First-principles data

DFT-r2SCAN gives the (01-12) surface of Cu2Cr3GeS8 [R-3m] (ending in half a plane of Cu over Cr2S4) a work function of 5.8 eV.
DFT-r2SCAN predicts that Ag2Mn2AlS6 [C2/m] has a stiffness coefficient c44 of 8.6 GPa, a stiffness coefficient c55 of 13.3 GPa, a stiffness coefficient c66 of 46.1 GPa, a stiffness coefficient c15 of 12.6 GPa, a stiffness coefficient c25 of 1.9 GPa and a stiffness coefficient c35 of 19.8 GPa.
DFT-r2SCAN gives beta-copper(I) thiocyanate [P63mc] a theoretical bandgap energy of 2.2 eV. When it is measured, the band gap is 3.6 eV.
DFT-r2SCAN gives tetragonal Ga3Pd12Mn [P4/mmm] a ΔH_f of -0.4 eV per atom.
r2SCAN with HSE06 band edges predicts that a substitutional F impurity at the S site (F(S)) in monoclinic Pd2BaS4 [P21/m] (2e position (0.8, 0.25, 0.51), grown under conditions most conducive to this defect) has an E_form at the VBM (q = +1) of 1.45 eV, an E_form at the VBM (q = 0) of 1.60 eV and an E_form at the VBM (q = -1) of 2.54 eV.
DFT-HSE06 predicts that a W–H defect pair (W(In)–H(i)) in monoclinic IGZO [P2/m] (alloy in an ordered configuration) (remark: at or just beyond a band edge in HSE06) has a (2+/+) thermodynamic transition level above the valence band edge of 3.10 eV and a (2+/+) thermodynamic transition level below the conduction band edge of -0.12 eV.
DFT-r2SCAN gives tetragonal SnCaSi4O10 [P4/ncc] a volume per atom of 14 A^3/atom.
DFT-r2SCAN gives tetragonal IrRhSrP2 [I-4m2] a ΔH_f of -1.0 eV per atom.
r2SCAN+U predicts that orthorhombic FeK2O3 [Pbcn] has a volume per atom of 15 A^3/atom.
DFT-HSE06 gives trigonal Sr3OSe2 [P-3m1] (in the unit cell of Sr3OS2) a mean nearest-neighbor separation of 2.832 Å and a mean Se-site bond distance (CN = 6) of 2.982 Å.
PBEsol0 predicts that monoclinic HgPdTl2Br6 [C2/m] (in the unit cell of Tl2PdHgCl6) has a theoretical bandgap energy of 2.7 eV.
DFT-HSE06 predicts that a substitutional N impurity at the O site (N(O)) in alpha-magnesium orthogermanate (Wyckoff site 4c, atomic coordinates 0.41, 0.25, 0.29) has a (+/0) thermodynamic transition level above the valence band edge of 0.88 eV, a (+/0) thermodynamic transition level below the conduction band edge of 4.59 eV, a (0/-) thermodynamic transition level above the valence band edge of 2.64 eV and a (0/-) thermodynamic transition level below the conduction band edge of 2.83 eV.